When hexagonal Al3V12C8 (P63/mcm, hexagonal) is calculated with r2SCAN meta-GGA, the calculated band-gap energy is 0.00 eV. When layered LCO (R-3m, rhombohedral) is calculated with r2SCAN+U (remark: without LO-TO splitting), the highest phonon wavenumber at q = 0 (without LO–TO splitting) is 616 1/cm. When it is measured, the highest zone-centre phonon is 595 cm⁻¹ (rhombohedral layered, Raman spectroscopy). When triclinic Cr2Ti3SnP6O24 (P1, triclinic) is calculated with r2SCAN+U, the E_hull is 58 meV atom⁻¹, the mass density is 3.43 g/cm3 and the heat of formation with spin-orbit effects included is -2.585 eV atom⁻¹. When monoclinic AgTeSe4 (P2/c, monoclinic) is calculated with r2SCAN+rVV10, the shear modulus is 5.6 GPa, the Young's modulus E is 16.0 GPa, the Poisson's ratio is 0.43, the mass density is 5.65 g/cm3, the bulk modulus (K) is 38.3 GPa and the universal elastic anisotropy index is 8.0. We ran r2SCAN+U on triclinic Cr2Li5O8 (P-1, triclinic) and found that its magnetic moment is 0.07 μB per atom. When orthorhombic ZnIrSc (Cmcm, orthorhombic) is calculated with r2SCAN meta-GGA, the electronic density of states at the Fermi level N(EF) is 0.53 per eV per atom. When hexagonal Ag2Cu3Sr (P6/mmm, hexagonal) is calculated with r2SCAN meta-GGA, the closest Cu–Ag contact distance is 2.65 angstrom and the closest Sr–Ag contact distance is 3.12 angstrom. When HfSi2 on InAlP2(001) is calculated with r2SCAN with HSE06 band edges (remark: this method failed a lab check: a barrier's change between two contacts on one III–V crystal; this method failed a lab check: a barrier's change between two nitrides or other such compounds on Si or Ge), the Schottky barrier to the conduction band is 1.15 eV and the Schottky barrier to the valence band is 1.08 eV. We ran GGA-PBEsol on substitutional Sb on the Ta site (site 1 of 2) in orthorhombic IrTa (Pmma, orthorhombic) (1-in-12 replacement) and found that its density of states within about 0.4 eV of the Fermi energy is 0.731 states/eV per atom. We ran HSE06 hybrid DFT on SbSF (Pnma) and found that its calculated band-gap energy is 2.06 eV. We ran r2SCAN meta-GGA on CdMg3STe3 (R3m) and found that its mass density is 4.007 g/cm3, its nearest-neighbor distance averaged over all atoms is 2.624 angstrom, its a is 8.904 angstrom, its c is 10.87 angstrom and its average nearest-neighbor distance at the 4-coordinate Mg site is 2.713 angstrom. When orthorhombic copper(I) dicyanamide (Cmcm, orthorhombic) (uniaxial strain ∥ [001]: +2%, transverse dimensions constant) is calculated with rev-vdW-DF2, the me* is 0.38 m_0.